Within WC, VWSn(110) surface (space group I4/mmm) (t_film = 8.9 Å) (remark: doubtful: it includes the strain energy of another functional's geometry) is found to have a surface energy γ of 2.01 J/m².

Sr₂CoPdN (space group P4/mmm) was studied in r2SCAN, where its magnitude of CQ(Co) equals 0.621 MHz, its highest Co NQR frequency equals 0.126 MHz, its electric field gradient Vzz at N equals -2.30 ×10²¹ V/m², its asymmetry parameter η of the N EFG tensor equals 0.01, its magnitude of CQ(N) equals 1.14 MHz and its highest N NQR frequency equals 0.856 MHz.

C5H4CuN3O (space group Pnma) was studied in r2SCAN+rVV10, where its F_vib(50 K) equals 179 meV per atom, its F_vib(100 K) equals 178 meV per atom, its F_vib(200 K) equals 170 meV per atom, its F_vib(298 K) equals 158 meV per atom, its F_vib(600 K) equals 99 meV per atom and its F_vib(1000 K) equals -19 meV per atom.

Within r2SCAN, YCuZn (space group Pnma) is found to have an imaginary part of the interband dielectric function at 3 eV of 7.5 and an imaginary part of the interband dielectric function at 5 eV of 5.2.

Within r2SCAN, MgSc₂NbN₄ (space group P2/m) is found to have a 11 component of the elastic stiffness tensor in Voigt notation of 489 GPa, a 12 component of the elastic stiffness tensor in Voigt notation of 112 GPa, a 13 component of the elastic stiffness tensor in Voigt notation of 99.9 GPa, a 22 component of the elastic stiffness tensor in Voigt notation of 458 GPa, a 23 component of the elastic stiffness tensor in Voigt notation of 109 GPa and a 33 component of the elastic stiffness tensor in Voigt notation of 450 GPa.

YThN₂ (space group P4/mmm) was studied in PBEsol, where its resistivity of a square wire of width 8 nm at 300 K equals 26.2 uOhm cm.

K₂Li₂TiSe₄ (space group C222) (same cell size and shape as K₂Li₂TiTe₄) was studied in r2SCAN, where its lowest optical phonon frequency at Γ (imaginary shown as negative) equals -28.35 cm⁻¹, its average high-frequency dielectric constant equals 3.399 and its zero-frequency electronic refractive index (directional average) equals 1.843.

Within GW (G0W0@r2SCAN), BaNb2O3(PO4)2 (space group R-3c) is found to have a calculated bandgap energy of 5.04 eV. Experimentally, BaNb2O3(PO4)2 (R-3m) has a band gap of 3.55 eV (powder, UV/Vis spectroscopy).

Tl₂TeI₄Cl₂ (space group C2/m) was studied in r2SCAN+rVV10, where its valence-band hole effective mass at an angle of 2° to c equals 1.3 m_e, its effective hole mass parallel to b equals 1.5 m_e and its hole effective mass at 2° from the normal to the bc plane equals 7.3 m_e.

MgZr₃Co₃Ru (space group Cm) was studied in r2SCAN, where its electronic DOS in a window of about ±0.4 eV centered on the Fermi energy equals 0.491 states/eV per atom, its spin polarization ratio near the Fermi energy equals 16.05 %, its maximum spin magnetic moment on a single atom equals 1.230 Bohr magnetons and its energy relative to the composition-weighted average of MgZr₃Ru₄ and MgZr₃Co₄ in their R-3m forms equals 5.163 meV per atom.

Cs3Ce2YSe6 (space group C2/m) was studied in r2SCAN+rVV10, where its magnetic moment per atom equals 0.00 Bohr magnetons per atom.

Li₂TiN₂ (space group P-3m1) was studied in r2SCAN, where its density equals 3.41 g/cc, its energy above the convex hull of competing phases equals 22 meV per atom and its atomisation energy per atom equals 4.71 eV/atom.

Within r2SCAN+rVV10, a neutral vacancy on the Sb sublattice (V_{Sb}) in Sb₁₆Se₃ (space group R-3m) (Sb-rich chemical potential, lattice site 6c, frac. coords. [0, 0, 0.32]) is found to have a formation energy E_f of 0.17 eV.

Al on Zn's site in Sr9Cu2Zn4O14 (space group C2/m) (site 4i at 0.39 0 0.8, in the growth that favours it most) was studied in r2SCAN with HSE06 band edges, where its defect formation energy at the valence band maximum (q = +1) equals -1.59 eV and its defect formation energy at the valence band maximum (q = -1) equals 5.06 eV.

Zr₅W (space group Cm) was studied in r2SCAN, where its ΔHf equals 0.10 eV/atom.

Within r2SCAN, CoPtRu₆Si₈ (space group Pm) (remark: doubtful: it includes the strain energy of another functional's geometry) is found to have a ΔHf of -0.59 eV/atom.